Computed values

Task: estimate the DFT (r2SCAN) result for InOsO4 (indium osmium oxide) in I41md, No. 109.
Answer: ΔHf -1.38 eV atom⁻¹

Task: estimate the DFT (r2SCAN) result for Fe4Rh3 intermetallic in C2/m, No. 12.
Answer: magnetization M 2.18 μB per atom

Q: What does HSEsol give for Pd5CdP (palladium cadmium phosphide) in P4/mmm, No. 123?
A: The computed band-gap energy is 0.00 eV.

Task: estimate the DFT (r2SCAN) result for YCoGe3 (yttrium cobalt germanide) in Cmmm, No. 65.
Answer: bare plasma frequency ωpl 3.68 eV, rms electron group velocity at EF 4.27 ×10⁵ m/s, ρ0 × λ 16.4 ×10⁻¹⁶ Ω m², smallest intraband plasma frequency 2.86 eV, plasma frequency along the direction where it is highest 4.04 eV and ρ × λ (best axis) 13.7 ×10⁻¹⁶ Ω m²

Task: estimate the hybrid DFT (HSE06) result for Cu2SeSnTe3Zn in P1, No. 1.
Answer: cell volume per atom 27.6 Å³ per atom

Task: estimate the hybrid DFT (HSE06) result for a (010) slab of ordered SrTe0.75Se0.25 in P2/c, No. 13 (top layer Sr2Te2, then Sr2TeSe, from the bulk band edges).
Answer: surface electron affinity χ 2.56 eV

Q: What does r²SCAN+U give for Ba8CuO24W3Y4 in I4/mmm, No. 139?
A: The computed Kane energy parameter of the lowest vertical band-to-band transition is 0.00 eV, the computed optical absorption edge minus bandgap is 1.09 eV, the Δn(589 nm) is 0.066 and the refractive index at a wavelength of 589 nm is 2.29.

Measurements on As2FeLiO7 (C2) find a Néel temperature of 35 K (approximate; incommensurate spiral order, neutron powder diffraction).
Q: What does r²SCAN+U give for As2FeLiO7 in C2, No. 5?
A: The critical temperature for antiferromagnetic order is 39 K, the T_MFA is 70 K and the Curie–Weiss temperature is -80 K.

Task: estimate the DFT (r2SCAN) result for BiCu2LaO2Se2 in P4mm, No. 99.
Answer: average ion-clamped dielectric constant 10.31

Task: estimate the r²SCAN+rVV10 result for a (100) slab of Ba3MgS3Te2 in P21, No. 4.
Answer: valence band maximum below the vacuum level 3.83 eV

In the lab, unstrained Ca3WO6 (P21/c) shows a band gap of 3.6 eV (powder, diffuse reflectance).
Q: What does hybrid DFT (HSE06) give for tricalcium tungstate in P21/c, No. 14 (+1.2% [100] uniaxial strain)?
A: The computed band-gap energy is 4.62 eV.

Task: estimate the DFT (r2SCAN) result for SrFeCoSi2 (strontium iron cobalt silicide) in I-4m2, No. 119.
Answer: incompressibility 66 GPa

Q: What does r²SCAN+rVV10 give for AsHgS2 in C2, No. 5?
A: The energy above the convex hull is 47 meV/atom, the atomisation energy per atom is 2.64 eV atom⁻¹, the density ρ is 5.79 g/cm3 and the DFT+SOC formation energy is -0.158 eV atom⁻¹.

Task: estimate the SevenNet-l3i5 (machine-learned potential) result for ZrGa2Al intermetallic in I-4m2, No. 119.
Answer: incompressibility 110 GPa

Task: estimate the r²SCAN+rVV10 with HSE06 band edges result for a cubic CoSi2 (110) contact to orthorhombic GdAlO3 (001) (remark: this method failed a lab check: a barrier's change between two metals on one substrate; 4f levels left out).
Answer: ΦBn 2.46 eV and ΦBp 4.38 eV

Q: What does r²SCAN+U+rVV10 give for KCoMnCl5 (potassium cobalt manganese chloride) in C2/c, No. 15?
A: The E(VB) − E(VB−1) in the spin channel of the valence-band maximum is 0.01 eV.

Task: estimate the DFT-PBEsol result for ScPdP (scandium palladium phosphide) in P-62m, No. 189.
Answer: elastic tensor component C33 231.9 GPa, elastic tensor component C44 87.13 GPa, Voigt-Reuss-Hill Poisson ratio ν_VRH 0.285, longitudinal sound velocity vl (polycrystalline) 6.210 km/s, polycrystalline shear wave velocity 3.404 km/s and θD^el 454.4 K

Task: estimate the DFT (r2SCAN) result for CaNbO6Sb in P-31c, No. 163 (absolute temperature 300 K).
Answer: phonon thermal conductivity in the a direction inside one 100 nm grain 5.2 W m-1 K-1, κL along b in a single 100 nm grain 5.2 W m-1 K-1 and κL ∥ c (within one 100 nm grain) 2.5 W m-1 K-1

Task: estimate the DFT (r2SCAN) result for silicon dissolved at low concentration in Ni2In-type AlZr2 (remark: it replaces Al; with a chemical potential of -1.16 eV for the replaced atom).
Answer: solution energy relative to the elemental solute -1.88 eV

Task: estimate the HISS result for BaNbS3 (barium niobium sulfide) in Pm-3m, No. 221.
Answer: electronic DOS in a window of about ±0.2 eV centered on the Fermi energy 0.227 states/eV per atom

Task: estimate the DFT (r2SCAN) result for BaGe3K4O9 in C2, No. 5.
Answer: average QTAIM atomic volume of K 20.3 Å³, average QTAIM atomic volume of Ba 24.4 Å³, average QTAIM atomic volume of Ge 8.4 Å³ and average QTAIM atomic volume of O 18.1 Å³

Q: What does DFT (r2SCAN) give for KFeS2 in C2/c?
A: The incompressibility is 21 GPa.

Q: What does DFT (r2SCAN) give for CaGeO5Sn in C2/c, No. 15?
A: The computed band-gap energy is 3.43 eV.

Task: estimate the DFT (r2SCAN) result for Sc3AuZn2 in P-3m1.
Answer: bare plasma frequency ωpl 4.23 eV, rms electron group velocity at EF 4.50 ×10⁵ m/s, ρ0 × λ 13.1 ×10⁻¹⁶ Ω m², smallest intraband plasma frequency 3.75 eV, plasma frequency along the direction where it is highest 4.46 eV and ρ × λ (best axis) 11.9 ×10⁻¹⁶ Ω m²